[a Pourbaix diagram (r2SCAN, with tabulated energies of ions and oxides)] Pt2SnSb in Pmmn, pH: 7, window: potential: ΔG_pbx (pH 7, 1.23 V) = 2.45 eV per atom, atomic fraction lost to dissolution or gas evolution at pH 7 and 1.23 V (excluding O and H) = 25 %, Pilling–Bedworth ratio for the O-containing solids formed at pH 7 and 1.23 V = 1.2, lower potential limit of aqueous stability at pH 7 = -0.74 V, anodic stability limit in aqueous solution at pH 7 = 0.15 V
[a Pourbaix diagram (r2SCAN, with tabulated energies of ions and oxides)] tin niobate in C2/c, pH: 7: ΔG_pbx (pH 7, 1.23 V) = 0.23 eV per atom, atomic fraction lost to dissolution or gas evolution at pH 7 and 1.23 V (excluding O and H) = 0.00 %, Pilling–Bedworth ratio for the O-containing solids formed at pH 7 and 1.23 V = 1.0